According to r²SCAN+rVV10, tantalum dioxybromide (TaO2Br) [#63] has a volume of 17 Å³/atom. According to AM05, lead sulfide (PbS) [#160] has a volume of 31 Å³/atom. Experiment gives PbS (Fm-3m) a volume of 25.86 Å³/atom (120 K, diffraction). At the r²SCAN with spin–orbit coupling level, KTl2InBr6 [#148] shows a valence spin splitting of 0.00 meV, a valence spin splitting coefficient α of 0.00 eV Å, a conduction spin splitting of 0.00 meV and a conduction spin splitting coefficient α of 0.00 eV Å. At the r²SCAN+rVV10 level, C12H10AgN3O5 [#5] shows a mean Bader charge (Ag) of 0.63 e, a mean Bader charge (C) of 0.34 e, a mean Bader charge (O) of -0.82 e, a mean Bader charge (N) of -0.58 e and a mean Bader charge (H) of 0.12 e. At the r²SCAN shifted to the HSE06 gap level, Ru(Se2O5)(SeO4) [Cc] shows a refractive index at 589 nm (at 20° from c) of 2.09, a refractive index at 589 nm (along b) of 2.11 and a refractive index at 589 nm (at 17° from a) of 2.27. According to r²SCAN, Hf3TaCN3 [Pm-3m] has a volume of 12 Å³/atom. At the PET-OMat-S+D3(BJ) (machine-learned potential) level, MgZn4S3Te2 [#44] shows a formation energy of -0.7 eV/atom. According to HSE06, LiWP2O7 [P21] has a calculated band gap of 3.4 eV. At the PBEsol level, GaAl2As2Sb [I-4m2] shows a lowest optical phonon at the zone centre (negative if imaginary) of 63.92 cm⁻¹. At the r²SCAN level, Gd2MgGe2 [P4/mbm] shows a plasma frequency of 2.05 eV, a rms Fermi velocity of 4.31 ×10⁵ m/s, a resistivity times mean free path of 52.1 ×10⁻¹⁶ Ω m², a lowest plasma frequency of 1.61 eV, a highest plasma frequency of 2.73 eV and a resistivity times mean free path along best axis of 28.8 ×10⁻¹⁶ Ω m². At the r²SCAN shifted to the HSE06 gap level, Li6Ac2O5(O2) [#2] shows a refractive index at 589 nm (at 33° from a) of 1.80, a refractive index at 589 nm (at 14° from c) of 1.83 and a refractive index at 589 nm (at 9° from b) of 1.85. At the r²SCAN level, FePd5 [Cmmm] shows a log moment slope with log volume of 0.08 and a hydrostatic bulk modulus of 185 GPa. According to MACE-MPA-0 (machine-learned potential), MoNi7 [#225] (-1.5% biaxial strain in the (001) plane) has an energy relative to the unstrained cell of 4.218 meV/atom and a mean in-plane stress, positive in tension of -4.139 GPa. At the r²SCAN level, chalcopyrite ZnSnP2 [I-42d] (at 300 K) shows a frequency below which heat is carried (50%) of 52 cm-1 and a frequency below which heat is carried (90%) of 102 cm-1. According to r²SCAN, LaAg3Ga [Cmcm] has a quadrupole coupling size (Ga) of 4.51 MHz and a highest NQR line (Ga) of 2.59 MHz. At the PET-OMat-S+D3(BJ) (machine-learned potential) level, magnesium sulfide (MgS) [#186] shows a volume of 22 Å³/atom. Experiment gives MgS (Fm-3m) a volume of 17.61 Å³/atom (diffraction). At the HISS level, I substituting for S in LaCu2Bi2S2O4 [C2/m] (1 in 8) shows a density of states within about 0.4 eV of the Fermi level of 0.187 states/eV per atom. At the r²SCAN level, Sr3Ru4O12 [#139] shows a mean Bader charge (Sr) of 1.64 e, a mean Bader charge (Ru) of 2.00 e and a mean Bader charge (O) of -1.07 e. According to PET-OMAD-S (machine-learned potential), kesterite-type copper zinc germanium selenide has a volume of 21 Å³/atom. When Cu2ZnGeSe4 (I-42m) is measured, the volume is 21.73 Å³/atom (diffraction). According to r²SCAN, La3Y3InGa2Ge3 [#5] has a volume of 26 Å³/atom. According to PBEsol, 3R-LaCuO2 (+1.5% biaxial strain in the (11-20) plane) has a volume of 18 Å³/atom. Experiment gives unstrained LaCuO2 (R-3m) a volume of 18.10 Å³/atom (diffraction). According to r²SCAN+rVV10, Ba2InZrTe5 [#36] has a volume of 35 Å³/atom. According to r²SCAN, double perovskite Ba2ScNbO6 [Fm-3m] has an electron effective mass of 0.74 m_e. At the r²SCAN level, Zr2RuRh [P4/mmm] shows a states at the Fermi level of 0.69 per eV per atom. At the r²SCAN level, Li7Pb2 [#164] shows a resistivity times mean free path along worst axis of 43.5 ×10⁻¹⁶ Ω m². At the r²SCAN level, Y4RhAl12 [#229] (remark: metallic, and in good metals electrons carry most of the heat) shows a bulk over shear modulus of 1.29, a longitudinal sound speed of 6.71 km/s, a transverse sound speed of 4.15 km/s, a mean sound speed of 4.57 km/s, a Debye temperature of 513 K and a minimum lattice thermal conductivity of 1.2 W/(m K). At the r²SCAN level, Ta5MoCo4 [#123] shows a calculated band gap of 0.0 eV. According to r²SCAN+rVV10, La6Ag2ON [#14] has an electrons per atom (filled shells, La 5d) of 2.0, a band centre from the Fermi level (filled shells, La 5d) of -1.63 eV, an electrons per atom (filled shells, La 4f) of 0.1, a band centre from the Fermi level (filled shells, La 4f) of -2.23 eV, an electrons per atom (filled shells, Ag 4d) of 9.7 and a band centre from the Fermi level (filled shells, Ag 4d) of -5.02 eV. At the HSE06 with spin–orbit coupling level, Ag2CdSiTeS3 [#8] shows a undoped conductivity over relaxation time (best conducting, 900 K) of 0.00080 ×10¹⁸ per Ω m s, a undoped conductivity over relaxation time (second, 900 K) of 0.00061 ×10¹⁸ per Ω m s and a undoped conductivity over relaxation time (third, 900 K) of 0.00053 ×10¹⁸ per Ω m s. At the r²SCAN with HSE06 band edges level, Zn3Lu on top of HfO2 (remark: a learned potential made the glass; doubtful) shows a hole barrier of 4.428 eV. At the r²SCAN+rVV10 level, Cr(110) on a ZnO(11−20) substrate shows a spacing of 1.24 Å. At the HSE06 with spin–orbit coupling level, hole transport in β-Sr2GeN2 shows a Seebeck coefficient at 900 K (doping 1e+18 per cm³) of -14 μV/K, a Seebeck coefficient at 900 K (doping 1e+19 per cm³) of -7 μV/K, a Seebeck coefficient at 900 K (doping 1e+20 per cm³) of 51 μV/K and a Seebeck coefficient at 900 K (doping 1e+21 per cm³) of 55 μV/K.